[r²SCAN] BaNi5 in P6/mmm: lightness in the CIE L*a*b* color space = 80, CIELAB a* = 0.00, yellowness (b*) = 4, CIELAB chroma C* = 4
[r2SCAN+rVV10] Ca2TiO4 in I4/mmm: net magnetization = 0.00 μB/atom
[PBEsol] CePd2In in P63/mmc, hexagonal: mean density of states in a window of roughly ±0.4 eV centred on EF = 2.527 states/eV per atom, spin polarization near the Fermi level = 40.56 %, maximum local spin moment = 0.476 Bohr magnetons; vs lab value: ordered moment = 0.11 μB (for Ce, In NMR and NQR in the antiferromagnetic state)
[r²SCAN] BaTa2F11 in Ibam, orthorhombic: nearest-neighbour bond length d(Ta–F) = 1.94 angstrom, nearest-neighbour bond length d(Ba–F) = 2.64 angstrom
[HSE06] Cu5Ga in Cmmm, +2% biaxial strain in the (001) plane: lowest optical phonon frequency at Γ (imaginary shown as negative) = 114.2 cm^-1
[r2SCAN+DMFT at 600 K with a fixed double counting, paramagnetic] V4MnCo3 in Im-3m, double counting: fixed, bands: r2scan, kelvin: 600: DMFT bandgap Eg in the PM phase = 0.0 eV, maximum single-axis long-lived local moment of the paramagnetic phase from DMFT = 0.72 Bohr magnetons, maximum DMFT instantaneous local moment √⟨m_z²⟩ = 1.88 Bohr magnetons
[r²SCAN] Sc6Zr2Ag, (10-10) film, about 15 Å thick (on the ordered crystal's own axes), with Y for the outermost Sc: work function Φ = 3.48 eV
[LDA] CsKPdH2 in I4mm, tetragonal (remark: doubtful): mean clamped-ion dielectric constant = 5.754, n∞ (orientational average) = 2.399
[r2SCAN+rVV10] La2O3(01-11) [P-3m1]/LaOS(110) [Cmce] junction: work per unit area to separate the interface into two free surfaces = 0.992 J/m2, minimum distance across the interface d_min = 2.26 angstrom, interface dipole = 0.0309 eV
[r2SCAN+rVV10] YbPSe3 in R-3: E_f = -1.00 eV atom⁻¹
[r2SCAN+rVV10] YGe3(010) [Cmcm]/TaN(100) [Fm-3m] junction: minimum distance across the interface d_min = 2.66 angstrom, work function of the film minus that of the substrate = 1.90 eV
[r2SCAN+rVV10 with HSE06 band edges] scandium(III) telluride in Fddd, orthorhombic, substitutional iron on the scandium site, Wyckoff position 16g (0.12, 0.12, 0.04), chemical potential limit giving the lowest defect formation energy: defect formation energy at mid-gap = 0.74 eV
[r²SCAN] TlV3O8 in P21/m, monoclinic (remark: without LO-TO splitting): highest optical phonon frequency at Γ = 1035 cm^-1
[r²SCAN] W2CrB2 in P4/mbm, tetragonal: magnitude of the Cr spin magnetic moment with spin-orbit coupling = 0.58 Bohr magnetons
[r²SCAN] Ir4Si5 in P-4c2: volume per atom = 14.9 A^3/atom
[r²SCAN] Y2Co in C2/m, monoclinic: fractional change in magnetic moment per fractional change in volume = 1.42, bulk modulus B = 48.2 GPa